First-principles data

- Zr₂Na₄Si₃O₁₂ [R3̄c, no. 167]: r²SCAN heat capacity at constant volume (50 K) 78 J/(mol K), heat capacity at constant volume (100 K) 183 J/(mol K), heat capacity at constant volume (200 K) 311 J/(mol K), heat capacity at constant volume (298 K) 380 J/(mol K), heat capacity at constant volume (600 K) 470 J/(mol K), heat capacity at constant volume (1000 K) 502 J/(mol K)
- MnCoP₂O₇ [P1, no. 1]: r²SCAN+U heat capacity at constant volume (50 K) 29 J/(mol K), heat capacity at constant volume (100 K) 77 J/(mol K), heat capacity at constant volume (200 K) 143 J/(mol K), heat capacity at constant volume (298 K) 183 J/(mol K), heat capacity at constant volume (600 K) 238 J/(mol K), heat capacity at constant volume (1000 K) 260 J/(mol K)
- calcite-type gallium orthoborate (GaBO3) [R3̄c, no. 167]: r²SCAN heat capacity at constant volume (50 K) 4.5 J/(mol K), heat capacity at constant volume (100 K) 22.0 J/(mol K), heat capacity at constant volume (200 K) 54.5 J/(mol K), heat capacity at constant volume (298 K) 75.0 J/(mol K), heat capacity at constant volume (600 K) 104.5 J/(mol K), heat capacity at constant volume (1000 K) 116.0 J/(mol K)
- B2 MgY [Pm3̄m, no. 221]: r²SCAN heat capacity at constant volume (50 K) 17.0 J/(mol K), heat capacity at constant volume (100 K) 33.8 J/(mol K), heat capacity at constant volume (200 K) 44.8 J/(mol K), heat capacity at constant volume (298 K) 47.4 J/(mol K), heat capacity at constant volume (600 K) 49.2 J/(mol K), heat capacity at constant volume (1000 K) 49.6 J/(mol K)
- SnCrAlO₆ [P4₂nm, no. 102]: r²SCAN+U heat capacity at constant volume (50 K) 11.7 J/(mol K), heat capacity at constant volume (100 K) 46.8 J/(mol K), heat capacity at constant volume (200 K) 117.0 J/(mol K), heat capacity at constant volume (298 K) 159.3 J/(mol K), heat capacity at constant volume (600 K) 204.3 J/(mol K), heat capacity at constant volume (1000 K) 216.9 J/(mol K)
- gamma-UNa₂F₆: r²SCAN+U heat capacity at constant volume (50 K) 44.1 J/(mol K), heat capacity at constant volume (100 K) 109.8 J/(mol K), heat capacity at constant volume (200 K) 175.5 J/(mol K), heat capacity at constant volume (298 K) 198.9 J/(mol K), heat capacity at constant volume (600 K) 217.8 J/(mol K), heat capacity at constant volume (1000 K) 222.3 J/(mol K)
- TiZr₂S₆ [C2/m, no. 12]: r²SCAN+rVV10 heat capacity at constant volume (50 K) 42.3 J/(mol K), heat capacity at constant volume (100 K) 107.1 J/(mol K), heat capacity at constant volume (200 K) 178.2 J/(mol K), heat capacity at constant volume (298 K) 201.6 J/(mol K), heat capacity at constant volume (600 K) 218.7 J/(mol K), heat capacity at constant volume (1000 K) 222.3 J/(mol K)
- SbSe₂ [C2/m, no. 12]: r²SCAN+rVV10 heat capacity at constant volume (50 K) 34.2 J/(mol K), heat capacity at constant volume (100 K) 57.0 J/(mol K), heat capacity at constant volume (200 K) 69.3 J/(mol K), heat capacity at constant volume (298 K) 72.3 J/(mol K), heat capacity at constant volume (600 K) 74.1 J/(mol K), heat capacity at constant volume (1000 K) 74.7 J/(mol K)
- (ClO2)BF4 [Cc]: r²SCAN+rVV10 heat capacity at constant volume (50 K) 41.6 J/(mol K), heat capacity at constant volume (100 K) 77.6 J/(mol K), heat capacity at constant volume (200 K) 115.2 J/(mol K), heat capacity at constant volume (298 K) 138.4 J/(mol K), heat capacity at constant volume (600 K) 173.6 J/(mol K), heat capacity at constant volume (1000 K) 188.8 J/(mol K)
- caesium carbonate (Cs2CO3) [P2₁/c, no. 14]: r²SCAN heat capacity at constant volume (50 K) 57.6 J/(mol K), heat capacity at constant volume (100 K) 83.4 J/(mol K), heat capacity at constant volume (200 K) 99.0 J/(mol K), heat capacity at constant volume (298 K) 109.2 J/(mol K), heat capacity at constant volume (600 K) 130.8 J/(mol K), heat capacity at constant volume (1000 K) 141.0 J/(mol K) [expt.: heat capacity = 123.9 J/(mol K) (298.15 K, evaluated compilation)]
- In₃Rh [P4₂/mnm, no. 136]: r²SCAN heat capacity at constant volume (50 K) 48.4 J/(mol K), heat capacity at constant volume (100 K) 77.6 J/(mol K), heat capacity at constant volume (200 K) 92.8 J/(mol K), heat capacity at constant volume (298 K) 96.4 J/(mol K), heat capacity at constant volume (600 K) 98.8 J/(mol K), heat capacity at constant volume (1000 K) 99.6 J/(mol K)
- In₂FeO₄ [I4₁/amd, no. 141]: r²SCAN+U heat capacity at constant volume (50 K) 23.8 J/(mol K), heat capacity at constant volume (100 K) 59.5 J/(mol K), heat capacity at constant volume (200 K) 114.8 J/(mol K), heat capacity at constant volume (298 K) 140.7 J/(mol K), heat capacity at constant volume (600 K) 165.2 J/(mol K), heat capacity at constant volume (1000 K) 170.8 J/(mol K)
- RhLaSi₂ [Cmcm, no. 63]: r²SCAN heat capacity at constant volume (50 K) 26.0 J/(mol K), heat capacity at constant volume (100 K) 56.8 J/(mol K), heat capacity at constant volume (200 K) 83.6 J/(mol K), heat capacity at constant volume (298 K) 92.0 J/(mol K), heat capacity at constant volume (600 K) 97.6 J/(mol K), heat capacity at constant volume (1000 K) 99.2 J/(mol K)
- FeCuAsO₆ [C2/c, no. 15]: r²SCAN+U heat capacity at constant volume (50 K) 15.3 J/(mol K), heat capacity at constant volume (100 K) 51.3 J/(mol K), heat capacity at constant volume (200 K) 117.9 J/(mol K), heat capacity at constant volume (298 K) 159.3 J/(mol K), heat capacity at constant volume (600 K) 204.3 J/(mol K), heat capacity at constant volume (1000 K) 216.9 J/(mol K)
- ZnRh₂YCa [Imm2, no. 44]: r²SCAN heat capacity at constant volume (50 K) 47.5 J/(mol K), heat capacity at constant volume (100 K) 91.0 J/(mol K), heat capacity at constant volume (200 K) 114.5 J/(mol K), heat capacity at constant volume (298 K) 120.0 J/(mol K), heat capacity at constant volume (600 K) 123.5 J/(mol K), heat capacity at constant volume (1000 K) 124.5 J/(mol K)
- potassium monosilicide (KSi) [P4̄3n, no. 218]: r²SCAN heat capacity at constant volume (50 K) 19.2 J/(mol K), heat capacity at constant volume (100 K) 32.8 J/(mol K), heat capacity at constant volume (200 K) 42.8 J/(mol K), heat capacity at constant volume (298 K) 46.2 J/(mol K), heat capacity at constant volume (600 K) 48.8 J/(mol K), heat capacity at constant volume (1000 K) 49.6 J/(mol K)
- Cu₂AsO₄Cl [P2₁/m, no. 11]: r²SCAN heat capacity at constant volume (50 K) 32.0 J/(mol K), heat capacity at constant volume (100 K) 78.4 J/(mol K), heat capacity at constant volume (200 K) 130.4 J/(mol K), heat capacity at constant volume (298 K) 156.0 J/(mol K), heat capacity at constant volume (600 K) 184.8 J/(mol K), heat capacity at constant volume (1000 K) 193.6 J/(mol K)
- D022 Ni₃V: r²SCAN heat capacity at constant volume (50 K) 12.0 J/(mol K), heat capacity at constant volume (100 K) 49.2 J/(mol K), heat capacity at constant volume (200 K) 82.0 J/(mol K), heat capacity at constant volume (298 K) 91.2 J/(mol K), heat capacity at constant volume (600 K) 97.6 J/(mol K), heat capacity at constant volume (1000 K) 98.8 J/(mol K)
- half-Heusler BiPtDy: r²SCAN heat capacity at constant volume (50 K) 39.0 J/(mol K), heat capacity at constant volume (100 K) 62.1 J/(mol K), heat capacity at constant volume (200 K) 71.4 J/(mol K), heat capacity at constant volume (298 K) 73.2 J/(mol K), heat capacity at constant volume (600 K) 74.4 J/(mol K), heat capacity at constant volume (1000 K) 74.7 J/(mol K)
- magnesium carbodiimide (MgCN2) [I4̄2d, no. 122]: r²SCAN heat capacity at constant volume (50 K) 10.8 J/(mol K), heat capacity at constant volume (100 K) 26.4 J/(mol K), heat capacity at constant volume (200 K) 49.6 J/(mol K), heat capacity at constant volume (298 K) 63.6 J/(mol K), heat capacity at constant volume (600 K) 81.6 J/(mol K), heat capacity at constant volume (1000 K) 90.8 J/(mol K)
- Gd₂SiO₄Te [Pbcm, no. 57]: r²SCAN heat capacity at constant volume (50 K) 39.2 J/(mol K), heat capacity at constant volume (100 K) 81.6 J/(mol K), heat capacity at constant volume (200 K) 128.8 J/(mol K), heat capacity at constant volume (298 K) 153.6 J/(mol K), heat capacity at constant volume (600 K) 183.2 J/(mol K), heat capacity at constant volume (1000 K) 192.8 J/(mol K)
- Al₄As₂O₉ [Pbam, no. 55]: r²SCAN heat capacity at constant volume (50 K) 20 J/(mol K), heat capacity at constant volume (100 K) 75 J/(mol K), heat capacity at constant volume (200 K) 183 J/(mol K), heat capacity at constant volume (298 K) 252 J/(mol K), heat capacity at constant volume (600 K) 333 J/(mol K), heat capacity at constant volume (1000 K) 358 J/(mol K)
- PtSi2 [Pnnm]: r²SCAN heat capacity at constant volume (50 K) 14.1 J/(mol K), heat capacity at constant volume (100 K) 34.5 J/(mol K), heat capacity at constant volume (200 K) 57.6 J/(mol K), heat capacity at constant volume (298 K) 65.7 J/(mol K), heat capacity at constant volume (600 K) 72.3 J/(mol K), heat capacity at constant volume (1000 K) 73.8 J/(mol K)
- PdSiS₃ [C2/m, no. 12]: r²SCAN+rVV10 heat capacity at constant volume (50 K) 22.5 J/(mol K), heat capacity at constant volume (100 K) 51.5 J/(mol K), heat capacity at constant volume (200 K) 89.0 J/(mol K), heat capacity at constant volume (298 K) 105.0 J/(mol K), heat capacity at constant volume (600 K) 119.0 J/(mol K), heat capacity at constant volume (1000 K) 122.5 J/(mol K)